Measured properties

- GaPt2 (Pmma, 24 atoms per cell, diffraction): unit cell volume (measured) 353.9 Å³
- Li6YB3O9 (P21/c, 76 atoms per cell, diffraction): unit cell volume (measured) 748.7 Å³
- Y3Al2Ni6 (Im-3m, Z = 4, diffraction): unit cell volume (measured) 708.5 Å³
- Te (trigonal, P3121, 3 atoms per cell, 300 K): unit cell volume (measured) 102 Å³
- CdGa2Te4 (defect chalcopyrite, I-4, 14 atoms per cell, 298 K): unit cell volume (measured) 432.5 Å³
- EuIrGe3 (tetragonal BaNiSn3-type, I4mm, Z = 2, powder XRD): unit cell volume (measured) 197.1 Å³
- C13H9NSe (P212121, 96 atoms per cell, 163 K, diffraction): unit cell volume (measured) 1048 Å³
- K2MnO4 (Pnma, Z = 4, diffraction): unit cell volume (measured) 466.1 Å³